Compound & Symmetry & Case & Theory & Volume [Å³ per atom] & experimental value \\
\hline
RbHTeO3 & Pc & - & r2SCAN & 18.9 & - \\
CdTe & - & (111) plane strained biaxially by +2.25% & PBEsol & 34.8 & unstrained CdTe (F-43m): volume 34.01 Å³/atom (diffraction) \\
CaNi$_{2}$Si$_{2}$ & I4/mmm & - & AM05 & 14.9 & - \\
antiperovskite La$_{3}$SnN & - & - & r2SCAN & 26.7 & - \\